DFT results

r2SCAN+rVV10 predicts that Pa3Ni3Sb4 [I-43d, cubic] (NM calculation) has a formation enthalpy of -0.70 eV atom⁻¹. hybrid DFT (HSE06) gives Lu5Ta3O6N6 [P1, triclinic] a formation enthalpy of -2.42 eV atom⁻¹. DFT (r2SCAN) predicts that SrSi6N8 [Imm2, orthorhombic] has a formation enthalpy of -1.30 eV atom⁻¹. DFT-PBE predicts that NaClF2 [I-4m2, tetragonal] has a formation enthalpy of -1.58 eV atom⁻¹. DFT (r2SCAN) predicts that YPt3H3 [P63/mmc] has a formation enthalpy of -0.50 eV atom⁻¹. hybrid DFT (HSE06) predicts that anti-Ruddlesden-Popper Ba4Sb2O has a formation enthalpy of -1.68 eV atom⁻¹. DFT (r2SCAN) predicts that FeCoPt [I4mm] has a formation enthalpy of -0.20 eV atom⁻¹. DFT (r2SCAN) predicts that Sr2HfTiO6 [I4/m, tetragonal] has a formation enthalpy of -3.54 eV atom⁻¹. DFT (r2SCAN) gives PtCuZn [Cmmm, orthorhombic] a formation enthalpy of -0.40 eV atom⁻¹. DFT (r2SCAN) gives Ca5Bi3O12 [P-62m] a formation enthalpy of -2.19 eV atom⁻¹. DFT (r2SCAN) gives Zr3Al2 [P42/mnm] a formation enthalpy of -0.44 eV atom⁻¹. In experiments on it, the formation enthalpy is -245 kJ/mol (tetragonal Al2Zr3 type (tP20), 298 K, solution calorimetry in liquid Al). DFT-PBE gives KFe2P2 [I4/mmm, tetragonal] a formation enthalpy of -0.54 eV atom⁻¹. DFT (r2SCAN) predicts that LuYSc2O6 [Pmc2_1, orthorhombic] has a formation enthalpy of -3.83 eV atom⁻¹. r2SCAN+rVV10 gives CuAlSiTe4 [I-4] a formation enthalpy of -0.26 eV atom⁻¹. DFT-PBE gives D019 ZrNi3 [P63/mmc] a formation enthalpy of -0.48 eV atom⁻¹. DFT (r2SCAN) gives CaPtGa2 [Cmcm, orthorhombic] a formation enthalpy of -0.85 eV atom⁻¹.